Simulation summary

compound & space group & system & functional & bulk modulus [GPa] & observed \\
\hline
Zr$_6$ZnSn intermetallic & #225 & - & DFT (r2SCAN) & 102 & - \\
monoclinic Dy$_2$O$_3$ & - & - & DFT (LDA) & 171 & Dy2O3 (Ia-3): bulk modulus 150.6 GPa (polycrystal, sonic resonance) \\
Mg3HfIr4 & P4/mmm & - & DFT (r2SCAN) & 177 & - \\
GeMn$_5$Si$_2$ & #38 & - & r2SCAN+rVV10 & 146 & - \\
CaFeCoAs2 & I-4m2 & - & DFT (r2SCAN) & 63 & - \\
Hf$_{10}$PdPt intermetallic & #12 & in the Ti$_{10}$PdPt lattice & DFT (PBEsol) & 272 & - \\
sodium manganese sulfide Na$_5$MnS$_4$ & #59 & - & DFT (r2SCAN) & 30 & - \\
SnGe5N8 & Pm & - & PET-OMAD-S+D3(BJ) (machine-learned potential) & 133 & - \\
CoTe & P63/mmc & - & DFT (r2SCAN) & 81 & - \\
MnPO$_4$·H$_2$O & #15 & - & r2SCAN+U & 71 & - \\
Nd(SO4)(OH) & P21/c & - & DFT (r2SCAN) & 89 & - \\
AsCdNaO$_4$ & #62 & - & DFT (r2SCAN) & 80 & - \\
LaYPtAg intermetallic & #216 & - & DFT (r2SCAN) & 82 & - \\
Sr$_3$InGa$_3$ intermetallic & #12 & - & DFT (r2SCAN) & 37 & - \\
Sc$_2$ZrRu intermetallic & #44 & - & DFT (r2SCAN) & 92 & - \\
BrClPb & #62 & - & DFT (r2SCAN) & 27 & - \\